Calculated properties

K3Ag2HgF9 (C2/m) by hybrid DFT (HSE06) -> calculated min. direct gap 0.48 eV
PtS2 (R-3m) by r2SCAN+rVV10 -> shortest Pt–S bond length 2.38 Å
P-3m1 MgO2H2(0001) on Fd-3m Si(100) by r2SCAN+rVV10 -> work of separation per unit area 0.261 J/m2, shortest interatomic distance across the interface 2.50 Å, interfacial dipole energy -0.555 eV
Ba2SnOF6 (Cc) by DFT (r2SCAN) -> B_0 61 GPa
Sr5CaAg6 (Immm) by DFT (r2SCAN) -> absorption cross section per unit volume of a small sphere in water from 400 to 700 nm 32 μm²/μm³, absorption cross section per unit volume of a small sphere in water from 700 to 1350 nm 15 μm²/μm³
ArHgXe34 (P-6m2), (21-30) face by r2SCAN+rVV10 -> surface energy 0.07 J/m2
CsHg2VBr8 (P-1) by r2SCAN+rVV10 -> net magnetic moment μ 0.00 Bohr magnetons per atom
As2Te2S (P-1), electrons by r2SCAN + spin-orbit coupling (remark: The undoped crystal's own electrons and holes change the coefficient by 10 μV/K or more up to 10¹⁸ per cm³ at 600 K and up to 10¹⁹ at 900 K, and the second set's often at heavier doping and lower temperature too. Those values hang on the gap, and on giving electrons and holes the same relaxation time. r2SCAN usually makes a gap too narrow. HSE06 gives these bands a gap of 0.74 eV) -> max. power factor/τ (T = 300 K) 13 ×10¹⁰ W/(m K² s), max. power factor/τ (T = 600 K) 32 ×10¹⁰ W/(m K² s), max. power factor/τ (T = 900 K) 46 ×10¹⁰ W/(m K² s)
La6Mg23S (Fm-3m) by DFT (r2SCAN) -> 5d-projected electron count per La site in the occupied bands 2.8, occupied La 5d band centre relative to E_F -1.31 eV, 4f-projected electron count per La site in the occupied bands 0.1, occupied La 4f band centre relative to E_F -1.08 eV, 3p-projected electron count per S site in the occupied bands 4.5, occupied S 3p band centre relative to E_F -4.36 eV
C14H8N6O2 (P21/c) by r2SCAN+rVV10 -> conduction-band density-of-states effective mass 5.3 m_e, effective density of states in the conduction band at 300 K 3e+20 cm⁻³, E_CB2 − E_CB1 0.00 eV, hole effective mass 8.4 m_e, m*_DOS,h 12 m_e, VB effective density of states at 300 K 1.1e+21 cm⁻³
Cs3NaOs2O9 (P63/mmc) by DFT (r2SCAN) -> mean atomic volume 17.1 A^3/atom
BaCrO4 (Cmcm) by DFT (r2SCAN) -> shear modulus 14.3 GPa, tensile modulus 38.8 GPa, Poisson's ratio (μ) 0.35, mass density 3.91 g/cm³, bulk modulus −V(∂P/∂V) 43.2 GPa, Ranganathan–Ostoja-Starzewski anisotropy index 10; vs measured: BaCrO4 (Pnma): density = 4.498 g/cm³ (293 K), bulk modulus = 53 GPa (high-pressure X-ray diffraction in methanol-ethanol)
Cs2GeTe3O12 (R-3m) by DFT (r2SCAN) -> shortest Te–O bond length 1.88 Å, shortest Ge–O bond length 1.89 Å, shortest Cs–O bond length 3.06 Å
Ca3Mg2Al (Cmmm) by DFT (r2SCAN) -> 3p-projected electron count per Al site in the occupied bands 3.4, occupied Al 3p band centre relative to E_F -1.24 eV
Ti6AlGe3 (Cmcm) by DFT (r2SCAN) -> electronic DOS at the Fermi energy 0.72 per eV per atom
CuPtAsS2 (Cmc21), holes by r2SCAN + spin-orbit coupling (remark: The undoped crystal's own electrons and holes change the coefficient by 10 μV/K or more up to 10²⁰ per cm³ at 300 K, up to 10²⁰ at 600 K and up to 10²¹ at 900 K, and the second set's often at heavier doping and lower temperature too. Those values, of which some even have their sign reversed, hang on the overlap, and on giving electrons and holes the same relaxation time. r2SCAN can close a real gap. HSE06 gives these bands a gap of 0.43 eV) -> absolute Seebeck coefficient S(T = 900 K) at doping level N = 1e+18 cm⁻³ -42 uV/K, absolute Seebeck coefficient S(T = 900 K) at doping level N = 1e+19 cm⁻³ -38 uV/K, absolute Seebeck coefficient S(T = 900 K) at doping level N = 1e+20 cm⁻³ -4 uV/K, absolute Seebeck coefficient S(T = 900 K) at doping level N = 1e+21 cm⁻³ 102 uV/K
BaEu2Mn2O7 (Cmcm) by r2SCAN+U -> Ba 5d contribution to N(E_F) in states per eV per Ba atom 0.010, Eu 5d contribution to N(E_F) in states per eV per Eu atom 0.033, Eu 4f contribution to N(E_F) in states per eV per Eu atom 3.04, Mn 3d contribution to N(E_F) in states per eV per Mn atom 0.22, O 2p contribution to N(E_F) in states per eV per O atom 0.099
La8Sn5Sb (I-4) by DFT (r2SCAN) -> electric field gradient V_zz at Sb 7.71 ×10²¹ V/m², η_Q(Sb) 0.00, absolute value of the nuclear quadrupole coupling constant of antimony 101 MHz, highest zero-field quadrupole resonance frequency of the Sb nuclei 30.4 MHz
Sr2AuGa2 (C2/m) by DFT (r2SCAN) (remark: metallic, and in good metals electrons carry most of the heat) -> bulk modulus divided by modulus of rigidity 2.28, speed of longitudinal sound waves 3.18 km s⁻¹, v_t 1.67 km s⁻¹, average sound speed v_avg 1.87 km s⁻¹, θ_D 184 K, amorphous limit of the lattice thermal conductivity 0.40 W/(m K)
Pnma SrCaSi(100) on P42/nmc HfO2(100) by r2SCAN+rVV10 -> work of separation per unit area 1.40 J/m2, shortest interatomic distance across the interface 2.31 Å, interfacial dipole energy -0.254 eV
PbZr2O2 (I4/mmm) by DFT (r2SCAN) -> electronic DOS at the Fermi energy 0.48 per eV per atom
Tl2Cu2Hf3Se8 (C2/m) by r2SCAN+rVV10 -> mean atomic volume 24.0 A^3/atom
C14H24Cl12MnN8Nb6 (Fm-3m) by r2SCAN+rVV10 -> constant-volume specific heat capacity at 298 K 0.671 J/g·K
PtAlGe (F-43m) by DFT (r2SCAN) -> dip position in the reflection spectrum 440 nm, reflectivity at the dip 36 %
Bi3SbS6 (P21/m) by HSE06 + spin-orbit coupling -> intrinsic S(600 K) along the σ_max axis -602 uV/K, intrinsic S(900 K) along the σ_max axis -421 uV/K, zero-doping Seebeck coefficient at 600 K in the second most conductive principal direction -761 uV/K, zero-doping Seebeck coefficient at 900 K in the second most conductive principal direction -506 uV/K, intrinsic Seebeck coefficient along the least conductive principal axis at 600 K -276 uV/K, intrinsic Seebeck coefficient along the least conductive principal axis at 900 K -92 uV/K
MoFeSi (F-43m) by DFT (r2SCAN) -> first moment of the normalized molybdenum partial phonon density of states 216 1/cm, first moment of the normalized iron partial phonon density of states 287 1/cm, first moment of the normalized silicon partial phonon density of states 337 1/cm
RbMnCl2F (P4/mmm) by r2SCAN+U -> m_n* parallel to the (001) plane 0.38 m_e, electron mass parallel to the c-axis 0.62 m_e
ErCuS2 (Pnma), temperature: 300 K by DFT (r2SCAN) -> Λ_median of heat-carrying phonons 39 nm, thermal-conductivity-weighted median phonon group velocity 2.1 km s⁻¹, median lifetime of heat-carrying phonons 15 ps
brownmillerite Sr2ScGaO5 by DFT (r2SCAN) -> average electron effective mass 0.49 m_e
In2TeSe2 (I41md), interstitial Te (Te_{i}) by r2SCAN+rVV10 with HSE06 band edges (remark: further charges may be stable) -> zero-phonon line for electron capture in charge state +2 1.52 eV, Franck-Condon shift d_FC for capture of an electron by a center of charge +2 0.86 eV, average phonon energy for electron capture in charge state +2 10 meV, Huang–Rhys factor (lower bound) for electron capture in the +2 charge state 88.7, classical electron capture barrier for charge state +2 0.12 eV, emission peak energy for radiative electron capture in charge state +2 0.66 eV
SrV6O11 (Cc) by hybrid DFT (HSE06) -> largest magnitude of the magnetisation integrated over one V-centred atomic sphere 1.47 μB
Pd3Te2Se2 (C2/m) by DFT (r2SCAN) -> interband imaginary permittivity ε″ at 3 eV 4.9, interband imaginary permittivity ε″ at 5 eV 4.5